Simulation summary

formula; symmetry; system; experimental value; functional; result
ZnSnF6; R-3; -1.5% biaxial strain in the (0001) plane; unstrained ZnSnF6 (R-3): a = 5.216, c = 13.801 Å (powder); DFT (r2SCAN); "a 5.062 angstrom; cell length c 14.06 angstrom; ρ 4.758 g/cm³; average nearest-neighbor distance 1.980 angstrom; shortest Zn–neighbor distance in the first coordination shell 2.018 angstrom; longest Zn–neighbour distance in the first coordination sphere 2.018 angstrom"
Y₅GeS₄; I4/m; -; -; DFT (r2SCAN); ρλ figure of merit along the worst transport axis 18.2 ×10⁻¹⁶ Ω m²
Ag₃ZnGa₆; P3̄m1; -; -; DFT (r2SCAN); ρλ figure of merit along the worst transport axis 15.6 ×10⁻¹⁶ Ω m²
InSn; P6̄m2; SL with (m, n) = (3, 3); -; vdW-DF3-opt1; D(E) averaged from about 0.4 eV below to about 0.4 eV above EF 0.548 states/eV per atom